First-principles data

At the AM05 level, trigonal TaV₅ (space group P3̄m1, trigonal) shows a volume per atom of 13.8 Å3/atom. At the r2SCAN with HSE06 band edges level, the Hᵢ defect in hexagonal Ba₃Ir(CN)₃ (space group P6₃/m, hexagonal) shows a charge-state transition level (+1/-1) referenced to the VBM of 0.67 eV and a charge-state transition level (+1/-1) under the CBM of 0.47 eV. According to r2SCAN+U, tetragonal K₄NaNp₃O₁₂ (space group I4/mmm, tetragonal) has an energy above hull (E_hull) of 0.0 meV per atom and a volumetric mass density of 5.73 g/cc. According to GGA-PBEsol, pyrite-type PbO2 (space group Pa-3) has a wavenumber of the lowest-lying optical phonon at the Brillouin zone centre (negative if imaginary) of -40.15 cm^-1. According to r2SCAN with HSE06's shift, Ge₉In₁₄Se₇₁Sn₆ glass (remark: a learned potential made the glass) has a n at 1550 nm of 2.749. At the r²SCAN level, ZrCo2Al5 (space group I4/mmm) shows an average spin moment per Co atom including induced moments of 0.24 μ_B. According to GGA-PBEsol, MgGeP2 (space group P-4m2) (-0.5% uniaxial strain along [100]) has a calculated Eg (direct) of 0.205 eV. Measurements on unstrained MgGeP2 (sphalerite, F-43m) find a band gap of 2.0 eV. According to PET-OMAD-S+D3(BJ) (machine-learned potential), monoclinic C₂₀H₈N₂S₄ (space group P2₁, monoclinic) has a volume per atom of 11.3 Å3/atom. Experiment gives it a volume of 12.16 Å³/atom (298 K, diffraction). According to HSE06 + SOC, holes in the valence band of monoclinic Sb₂OTe₂ (space group C2/m, monoclinic) has a 300 K Seebeck coefficient when doped to 1e+18 carriers per cubic centimeter of 554 μV K⁻¹, a 300 K Seebeck coefficient when doped to 1e+19 carriers per cubic centimeter of 366 μV K⁻¹, a 300 K Seebeck coefficient when doped to 1e+20 carriers per cubic centimeter of 189 μV K⁻¹ and a 300 K Seebeck coefficient when doped to 1e+21 carriers per cubic centimeter of 41 μV K⁻¹. At the r²SCAN level, Ti5VCo6 (space group Immm) shows a formation enthalpy of -0.37 eV atom⁻¹. According to r2SCAN + SOC, holes in the valence band of tetragonal ZnGa₂Te₄ (space group P4̄2m, tetragonal) (remark: The undoped crystal's own electrons and holes change the coefficient by 10 μV/K or more up to 10¹⁸ per cm³ at 900 K, and the second set's often at heavier doping and lower temperature too. Those values hang on the gap, and on giving electrons and holes the same relaxation time. r2SCAN usually makes a gap too narrow. HSE06 gives these bands a gap of 1.08 eV) has a 300 K Seebeck coefficient when doped to 1e+18 carriers per cubic centimeter of 461 μV K⁻¹, a 300 K Seebeck coefficient when doped to 1e+19 carriers per cubic centimeter of 276 μV K⁻¹, a 300 K Seebeck coefficient when doped to 1e+20 carriers per cubic centimeter of 128 μV K⁻¹ and a 300 K Seebeck coefficient when doped to 1e+21 carriers per cubic centimeter of 40 μV K⁻¹. According to r²SCAN, PrPd3S4 (space group Pm-3n) has an incompressibility of 111 GPa. At the HSE06 + SOC level, trigonal ordered Cd₀.₅Zn₀.₅Se (space group P3m1, trigonal) shows an undoped conductivity σ along lattice vector a divided by scattering time τ at 900 K of 0.00016 ×10¹⁸ per Ω m s and a conductivity-to-relaxation-time ratio (undoped, c direction, 900 K) of 0.00016 ×10¹⁸ per Ω m s. According to r2SCAN+rVV10 shifted to the HSE06 gap, monoclinic Cs₆AgBr₅ (space group C2/m, monoclinic) has a n∞ of 1.74, a high-frequency dielectric constant ε∞ of 3.04, a n(589 nm) of 1.84, a Δn (long-wavelength limit) of 0.001, a birefringence (λ = 589 nm) of 0.002 and a constringence of 7.8. At the HSE06 + SOC level, holes in the valence band of tetragonal BeSnSb₂ (space group I4̄2d, tetragonal) shows a 300 K Seebeck coefficient when doped to 1e+18 carriers per cubic centimeter of 346 μV K⁻¹, a 300 K Seebeck coefficient when doped to 1e+19 carriers per cubic centimeter of 186 μV K⁻¹ and a 300 K Seebeck coefficient when doped to 1e+20 carriers per cubic centimeter of 66 μV K⁻¹. According to r²SCAN, monoclinic Ba₃SrRu₂O₉ (space group C2/c, monoclinic) has an effective mass of electrons of 4.10 mₑ.